First-principles data

With r2SCAN, we obtain for TiLiRbF6 (P312) (remark: without LO-TO splitting) a highest Γ-point phonon frequency of 613 cm^-1. With r2SCAN+U, we obtain for FeBiSr2O6 (Fm-3m) an O 2p electron count per atom (filled states) of 5.2 and a centroid of the occupied O 2p PDOS (E_VBM = 0) of -2.76 eV. Calculations on IrCa3 (Pnma) with r2SCAN yield an interband part of Im ε(ω) at a photon energy of 3 eV of 8.4 and an interband part of Im ε(ω) at a photon energy of 5 eV of 3.3. Calculations on Sn2Ba6NF (Fm-3m) with r2SCAN+rVV10 (remark: metallic, and in good metals electrons carry most of the heat) yield a B/G of 1.42, a longitudinal acoustic velocity of 3.61 km s⁻¹, a transverse elastic wave velocity vt of 2.17 km s⁻¹, a mean sound speed of 2.40 km s⁻¹, a Debye temp. of 223 K and a κ_min of 0.43 W/(m·K). Calculations on Te(I) in Bi2Cs3I6Br3 (P-3m1) with r2SCAN+rVV10, against HSE06's band edges yield an ionization energy of the deepest defect level, measured from the nearer band edge of 1.24 eV, a donor transition level below the conduction band minimum of 1.46 eV and a dopant acceptor level above the VBM of 1.24 eV. With r2SCAN+U, we obtain for FeMn2BaSi2O9 (C2) a valence band edge splitting ΔEv between spin channels of 0.88 eV and a CBM offset between the two spin channels of 2.29 eV. With r2SCAN+rVV10, we obtain for amorphous Mg38Al31Si20Na11 oxide (remark: a learned potential made the glass; this method failed its lab check; its conductivities tend to be low) a thermal conductivity (Allen-Feldman, 100 K) of 0.511 W/(m·K), a thermal conductivity (Allen-Feldman, 150 K) of 0.755 W/(m·K), a thermal conductivity (Allen-Feldman, 200 K) of 0.925 W/(m·K), a thermal conductivity (Allen-Feldman, 250 K) of 1.04 W/(m·K), a thermal conductivity (Allen-Feldman, 400 K) of 1.23 W/(m·K) and a thermal conductivity (Allen-Feldman, 500 K) of 1.29 W/(m·K). With r2SCAN with spin–orbit coupling, we obtain for Sm4N2S3 (C2/m) an equilibrium electron-hole pair density of the undoped crystal at 900 K of 1e+16 per cm³. With r2SCAN, we obtain for Sn3Ru4Sc (I4/mmm) a DOS at EF with SOC of 0.18 per eV per atom. Calculations on MnFeF5·2H2O (Imma) with r2SCAN+U yield a B/G of 1.97, a longitudinal acoustic velocity of 5.72 km s⁻¹, a transverse elastic wave velocity vt of 3.15 km s⁻¹, a mean sound speed of 3.51 km s⁻¹, a Debye temp. of 476 K and a κ_min of 1.4 W/(m·K). With r2SCAN, we obtain for TiHfO4 (P21212) an ε∞ of 5.52, an ionic part of the relative permittivity of 56.8, a refraction index of 2.35, a birefringence Δn of 0.125, a R (below Eg) of 0.162 and a high-frequency polarizability α∞ of 9.67 Å³ per formula unit. Experiment gives TiHfO4 (orthorhombic, Pbcn) a refractive index of 2.08 (film, at 550 nm, as deposited, XPS Hf:Ti 0.48:0.52). Calculations on InRhMg2 (P4/mmm) with r2SCAN yield an interband part of Im ε(ω) at a photon energy of 3 eV of 11 and an interband part of Im ε(ω) at a photon energy of 5 eV of 4.4. Calculations on InIr4Sb12 (Im-3) with r2SCAN yield a nearest-neighbour Ir–Sb distance of 2.65 Å and a nearest-neighbour In–Sb distance of 3.49 Å. Calculations on ZnPt2RhSc4 (R-3m) with r2SCAN yield an abs. cross section per particle volume (small sphere in water, 400–700 nm) of 26 μm²/μm³ and an abs. cross section per particle volume (small sphere in water, 700–1350 nm) of 6.2 μm²/μm³. With r2SCAN+rVV10, we obtain for ZnYKCl6 (P-31c) a mean K Bader volume of 21.5 Å^3, a mean Y Bader volume of 13.9 Å^3, a mean Zn Bader volume of 10.4 Å^3 and a mean Cl Bader volume of 33.6 Å^3. With r2SCAN, we obtain for Zn2Lu (Imma) an unscreened Drude plasma energy of 4.79 eV, a lowest of the three principal unscreened plasma energies of 4.28 eV, a position of the lowest plasmon resonance of 14.19 eV, a localized surface plasmon resonance quality factor −ε1/ε2 at 633 nm of 0.75, a fraction of incident sunlight absorbed by an opaque specimen of 35 % and a visible light transmission (VLT) through a 10 nm film of 38 %. Calculations on TeO2F2 (P4/mmm) with rev-vdW-DF2 yield a density of states within about 0.2 eV of the Fermi energy of 0.062 states/eV per atom. Calculations on Ag(C5H5N)(SCN) (P212121) with r2SCAN yield a r2SCAN electronic dielectric constant of 3.07. With r2SCAN, we obtain for MoLaO5 (P21/c) a hole eff. mass (19° from ab-plane normal) of 8.2 m0. With r2SCAN, we obtain for NiFeScP2 (I-4m2) a CIE L* of 73, a CIELAB a* (+ red, − green) of 1, a CIELAB b* (+ yellow, − blue) of 0.00 and a colour coordinate C* (CIELAB) of 1. Calculations on C8H2Cu2O6 (R-3) with r2SCAN+rVV10 yield an E_f of -0.5 eV atom⁻¹. With r2SCAN+D3(BJ), we obtain for a neutral Nb-on-Ge antisite in NbGeAs (P4/nmm) (24-atom cell) a density of states within about 0.4 eV of the Fermi energy of 0.320 states/eV per atom. With WC, we obtain for Mg2Si (Fm-3m) an atomic volume of 21 Å³ per atom. Experiment gives Mg2Si (Fm-3m) a volume of 21.22 Å³/atom (diffraction). Calculations on CoIn2Te4 (I-42m) with r2SCAN+rVV10 yield a net magnetic moment μ of 0.0 μB per atom.